Within GGA-PBEsol, Cd$_4$SeTe$_3$ (space group P-43m) is found to have a harmonic average of the effective mass of holes over crystal directions of 0.121 m₀, a G$_{Hill}$ of 14.19 GPa, a VRH Young's modulus of 38.45 GPa, a highest Gamma-point phonon wavenumber of the calculated cell of 165.6 cm^-1, a mixing energy relative to CdTe and CdSe in the F-43m structure of 10.30 meV per atom and a Hill-averaged Poisson ratio of 0.354. Within perturbation theory (r2SCAN), rock salt NSc is found to have an electronic relative permittivity ε$_{el}$ provided to AMSET of 10.2. C20H8O6 (space group I41md) was studied in r2SCAN+rVV10, where its E$_f$ equals -0.12 eV/atom. Within r2SCAN meta-GGA, GaOPS$_3$ (space group P1) (remark: doubtful) is found to have a harmonic average of the effective mass of holes over crystal directions of 1.524 m₀. Ac$_4$LaN$_5$ (space group I4) was studied in r2SCAN meta-GGA, where its conduction-band effective mass equals 0.34 m₀. Within r2SCAN+rVV10, Pmc21 AlInN2(010) [wurtzite (10-10)] on Fd-3m Si(100), fit 3 is found to have a smallest cross-interface atomic separation of 1.75 angstrom and an interface dipole barrier of -1.22 eV. Within r2SCAN meta-GGA, Au$_5$Zn$_2$ (space group C2/c) is found to have a density of states at the Fermi level of 0.23 per eV per atom. Experimentally, AlCuSe2 (I-42d) has a band gap of 2.67 eV (295 K). Within PBE0, chalcopyrite AlCuSe$_2$ is found to have a computed electronic band gap of 2.95 eV. Within r2SCAN meta-GGA, Al$_2$H$_3$O$_9$P$_3$ (space group P6$_3$/m) is found to have a formation energy relative to the convex hull of 0.0 meV per atom, a cohesive energy of the solid of 5.17 eV/atom and a calculated density of 2.56 g/cm3. Lu$_2$S$_3$ (space group R-3c) was studied in r2SCAN meta-GGA, where its centroid of the Lu-projected phonon DOS equals 103 cm^-1 and its centroid of the S-projected phonon DOS equals 236 cm^-1. Within r2SCAN meta-GGA, Au$_3$Ca$_2$Zn (space group Pmm2) is found to have a mean Bader basin volume V$_{Bader}$ of Ca of 13.9 Å³, a mean Bader basin volume V$_{Bader}$ of Au of 28.9 Å³ and a mean Bader basin volume V$_{Bader}$ of Zn of 19.6 Å³. Interstitial H in HgCdSeS (space group R3m) (in the growth that favours it most) was studied in r2SCAN+rVV10 with HSE06 band edges, where its formation energy (charge +1, Fermi level at VBM) equals 0.42 eV and its formation energy (charge 0, Fermi level at VBM) equals 1.11 eV. Within r2SCAN meta-GGA, B$_2$S$_6$Sr$_3$ (space group C2/c) is found to have a hole polaron level depth (ε$_{pol}$ − E$_{VBM}$) of 0.97 eV and a hole self-trapping energy of 0.269 eV. Within r2SCAN+rVV10, the tetragonal Sn (100)/hexagonal NbN (10-10) interface is found to have a separation work of 1.11 J m⁻², a smallest cross-interface atomic separation of 2.30 angstrom and a work function of Sn minus that of NbN of -1.49 eV. Within r2SCAN meta-GGA, Na2PaUO6 (space group P21/c) is found to have a nearest-neighbour bond length d(U–O) of 2.15 angstrom, a nearest-neighbour bond length d(Pa–O) of 2.18 angstrom and a nearest-neighbour bond length d(Na–O) of 2.38 angstrom. AgCa$_5$In$_4$ (space group P4/mmm) was studied in r2SCAN meta-GGA, where its maximum ρλ over the transport axes equals 18.3 ×10⁻¹⁶ Ω m².